[DFT-r2SCAN] Ru2ErGe2 (space group I4/mmm): formation energy = -0.7 eV/atom
[DFT-r2SCAN] Ta5N6 (space group P63/mcm), (10-10) surface, ending in Ta2N2 over Ta2N2: E_vac − E_F = 3.9 eV
[DFT-r2SCAN] (02-21)-oriented Ni12CaB6 surface (space group R-3m), Ca termination above Ni2B and, on the other side, Ni2B termination above 2 Ni: average surface energy of the two slab faces = 2.09 J/m^2, mean tensile surface stress τ (in-plane average) = 2.0 N/m
[DFT-r2SCAN] Cu3AsS4 (space group I-42m): S 3p-band center vs. E_F (occupied states) = -4.55 eV
[DFT-HSE06] RbOH·H2O (space group Cmc21), Sr on Rb's site: (0/+1) thermodynamic transition level below the conduction band edge = 0.15 eV
[DFT-r2SCAN] Al3Y5C4 (space group P4/mbm): one-dimensional r.m.s. amplitude of vibration of yttrium atoms at 0 K = 0.036 Å, one-dimensional r.m.s. amplitude of vibration of aluminum atoms at 0 K = 0.052 Å, one-dimensional r.m.s. amplitude of vibration of carbon atoms at 0 K = 0.058 Å
[DFT-r2SCAN] Sn3Ti5O (space group P63/mcm): shear modulus μ = 70 GPa, elastic modulus = 177 GPa
[r²SCAN+U + spin-orbit coupling] NiCaO3 (space group P63mc): undoped electrical conductivity over relaxation time along the a axis at 900 K = 0.00053 ×10¹⁸ per Ω m s, relaxation-time-normalized electrical conductivity of the undoped crystal parallel to the c axis at 900 K = 0.00034 ×10¹⁸ per Ω m s
[DFT-r2SCAN] SnAlS2 (space group R-3m): volume = 21 Å³/atom
[r²SCAN+U] NbCoO4 (space group C2/m), evaluated at temperature T = 300 K: median free path ℓ of the phonons that carry heat = 100 nm, median v_g of heat-carrying phonons = 3.8 km/s, τ_median of heat-conducting phonons = 21 ps
[DFT-r2SCAN] Rh16Zr6Si7 (space group Fm-3m): formation energy = -1.0 eV/atom
[DFT-r2SCAN] AgLaBaS3 (space group Cmcm), uniaxial strain ∥ [001]: -3%: elastic strain energy = 5.818 meV atom⁻¹, σ (uniaxial, tension positive) = -2.386 GPa
[DD-r²SCANH] MgZn2O3 (space group P-3m1), +1.6% biaxial strain in the (0001) plane, other dimensions held: calculated smallest valence-to-conduction band gap at the same k-point = 4.005 eV; vs experiment: MgZn2O3 (alloy, P63mc): band gap = 3.99 eV (film, optical transmission)
[r²SCAN+rVV10 with HSE06 band edges] Ba2YAlSe5 (space group P-1), Mg on Al's site (remark: further charges may be stable): (-1/0) thermodynamic transition level above the valence band edge = 0.68 eV, (-1/0) thermodynamic transition level below the conduction band edge = 1.86 eV
[DFT-HSE06] Al3In2PAs4 (space group I-4m2), neutral In on the Al site (next to 4 As), 30-atom simulation cell, with respect to the elemental phases (remark: doubtful: it includes the strain energy of another functional's geometry): defect formation energy = 0.6 eV
[DFT-r2SCAN] (111)-oriented Rh2Gd surface (space group Fd-3m), half a layer of Gd termination above Rh and, on the other side, half a layer of Gd termination above 3 Rh: average surface energy of the two slab faces = 1.87 J/m^2, mean tensile surface stress τ (in-plane average) = 2.1 N/m